DFT results

crystal; space group; system; experimental value; method; remark; result
zinc-blende InP; -; -; hole mass 0.4 m_e (averaged); WC; -; hole mass (harmonic mean over directions) 0.110 m_e
KBa2Te2 (potassium barium telluride); P4/nmm, #129; -; -; DFT (r2SCAN); the magnetic order is undecided; magnetic moment 0.04 μB per atom
HgSnCl6; R-3; (10-17) surface; -; r²SCAN+rVV10; -; surface energy 0.32 J/m²
chalcopyrite CdSiAs2; -; -; band gap 1.6 eV; DFT (PBEsol); -; calculated smallest direct gap 0.579 eV
CuFeBr4 (copper iron bromide); P-42c, #112; -; -; r²SCAN+U+rVV10; -; volume 27.8 Å³ per atom
Ti2Li; I4/mmm; -; -; DFT (PBEsol); -; "resistivity times mean free path, ρλ (in the basal plane) 14.75 10⁻¹⁶ Ω m²; resistivity times mean free path, ρλ (along c) 13.99 10⁻¹⁶ Ω m²"
KBrF4; I4/mcm, #140; -; formation enthalpy -967.4 kJ/mol (quoted from Shagalov's 2010 dissertation); PBE0; -; formation energy -1.64 eV per atom
LiMgPdSb; F-43m; -; -; DFT (r2SCAN); -; "density 6.27 g/cm³; energy above competing phases 91 meV/atom; cohesive energy 3.09 eV/atom; states at Fermi level 0.10 per eV per atom"
NaSbP2S6; P21, #4; -; -; DFT (r2SCAN); without LO-TO splitting; highest zone-center phonon 672 cm⁻¹
Cr2O(PO4); C2/c, #15; -; -; r²SCAN+U; -; calculated least direct gap 1.17 eV
Ba4Nb10O25 (barium niobium oxide); I-4, #82; -; -; DFT (r2SCAN); -; "density 6.17 g/cm³; energy above competing phases 68 meV/atom; cohesive energy 6.63 eV/atom; states at Fermi level 0.19 per eV per atom"
MoPt2Si3 (molybdenum platinum silicide); Pmc21, #26; -; -; DFT (r2SCAN); -; formation energy -0.65 eV per atom
K2CoH5 (potassium cobalt hydride); P4/mmm, #123; -; -; hybrid DFT (HSE06); -; calculated least direct gap 3.26 eV
CTiO4; I41/amd, #141; -; -; DFT (PBE); -; static dielectric constant 19.1
ZrTiGe (zirconium titanium germanide); P4/nmm, #129; -; -; DFT (r2SCAN); -; "density 6.43 g/cm³; cohesive energy 5.58 eV/atom; states at Fermi level 0.447 per eV per atom"
K3Be2N5 (potassium beryllium nitride); Aea2, #41; -; -; a learned potential, harmonic, on a structure that the potential relaxed and DFT didn't; -; "lowest optical phonon at Γ (negative if imaginary) by a learned potential 77 cm⁻¹; highest phonon at Γ without the LO shift by a learned potential 2104 cm⁻¹; lowest phonon among the waves that double the cell (negative if imaginary) by a learned potential 41 cm⁻¹; most imaginary phonon (negative, or 0 if there is none) by a learned potential 0 cm⁻¹; top of the phonon spectrum by a learned potential 2127 cm⁻¹; mean phonon frequency by a learned potential 454 cm⁻¹"
MoSeTe; R3m, #160; 2D form, 1 monolayer; -; DFT (LDA); -; cleavage energy 0.27 J/m²
Nb5Al3B (niobium aluminum boride); P63/mcm, #193; -; -; PET-OMAD, quasi-harmonic to first order, on a structure that the potential relaxed and DFT didn't; -; "mean linear thermal expansion at 300 K by a learned potential 5.7 10⁻⁶/K; mean linear thermal expansion from 300 to 1000 K by a learned potential 6.4 10⁻⁶/K; mean Grüneisen parameter at 300 K by a learned potential 1.10; thermal pressure coefficient at 300 K by a learned potential 2.55 MPa/K; thermal expansion along a at 300 K by a learned potential 4.5 10⁻⁶/K; thermal expansion along b at 300 K by a learned potential 4.5 10⁻⁶/K"
MgMn2F6 (magnesium manganese fluoride); R3, #146; -; -; r²SCAN+U; -; "density 3.39 g/cm³; energy above competing phases 69 meV/atom"
Bi3SI3; P21/m, #11; -; -; r²SCAN+rVV10; -; magnetic moment 0.00 μB per atom
AgNO3; R3c, #161; -; -; the Bethe-Salpeter equation (on r²SCAN's bands); -; "binding energy of the lowest singlet exciton by the Bethe-Salpeter equation 1.519 eV; height of the first bright exciton above the lowest singlet 854 meV; separation of the lowest singlet from the first that isn't dark 435 meV; total oscillator strength of the first bright exciton 0.64 per nm³; best-polarised oscillator strength of the first bright exciton 1.0 per nm³; height of the lowest singlet exciton above the lowest triplet 336.8 meV"
fluorite-type CoF2; -; -; -; r²SCAN+U; -; calculated band gap 4.70 eV
KBiSe2; R-3m; temperature: 300, doping: 20; -; scattering in proportion to the density of states in r²SCAN with spin-orbit coupling; -; "Seebeck coefficient with 10²⁰ electrons per cm³ at 300 K, with scattering in proportion to the density of states -17 μV/K; Seebeck coefficient with 10²⁰ holes per cm³ at 300 K, with scattering in proportion to the density of states 354 μV/K"
Mg4Co5Si3 (magnesium cobalt silicide); Amm2, #38; -; -; DFT (r2SCAN); -; "density 4.98 g/cm³; energy above competing phases 27 meV/atom; cohesive energy 3.94 eV/atom; states at Fermi level 0.43 per eV per atom"
Ti2VWC4 (titanium vanadium tungsten carbide); I4/mmm, #139; -; -; DFT (r2SCAN); -; bulk modulus 311 GPa
V2MoO6F4; P21, #4; -; -; r²SCAN+rVV10; -; "density 3.84 g/cm³; energy above competing phases 25 meV/atom; cohesive energy 5.37 eV/atom"
zinc-blende BeSe; F-43m; -0.75% uniaxial strain along [111]; unstrained BeSe (F-43m): band gap 4.0 eV; GW (G0W0 from PBE); -; calculated band gap 3.68 eV
NaAlS2 (sodium aluminum sulfide); P41212, #92; -; -; DFT (r2SCAN); -; "density 2.13 g/cm³; cohesive energy 4.04 eV/atom"
TlCo2PtO6 (thallium cobalt platinum oxide); P312, #149; -; -; DFT (r2SCAN); -; "largest atomic moment 0.46 μB; magnetisation 0.00 T; lead of parallel spins over the best other order -1 meV per magnetic atom"
cubic AlAs; -; -0.5% isotropic strain within the (001) plane; -; DFT (PBEsol); -; lowest optical phonon at the zone centre (negative if imaginary) 354.0 cm⁻¹
C15 ScAl2; -; -; -; DFT (PBE); -; "shear modulus 69 GPa; Young's modulus 165 GPa"
Th-Pa-Rh compound Th4Pa3Rh3; P63mc, #186; -; -; DFT (r2SCAN); -; formation energy -0.47 eV per atom